LuCoC2 in Amm2
functional: r2SCAN
energy above the convex hull: 0.0 meV per atom
cohesive energy Ec: 6.44 eV atom⁻¹
total DOS at the Fermi energy: 0.38 per eV per atom
unrenormalised electronic heat capacity coefficient: 3.56 mJ/(mol K²)
crystal density: 9.50 g cm⁻³
experiment: Sommerfeld coefficient = 5.92 mJ/(mol K²) (from 1.7 to 7.7 K, from the heat capacity, on a single crystal)

amorphous Ag–Ge–Te (19 at.% Ag, 43 at.% Ge and 38 at.% Te)
functional: r2SCAN+rVV10
remark: a learned potential made the glass
S_vib(300 K): 5.46 k_B per atom
vibrational zero-point energy: 21.2 meV per atom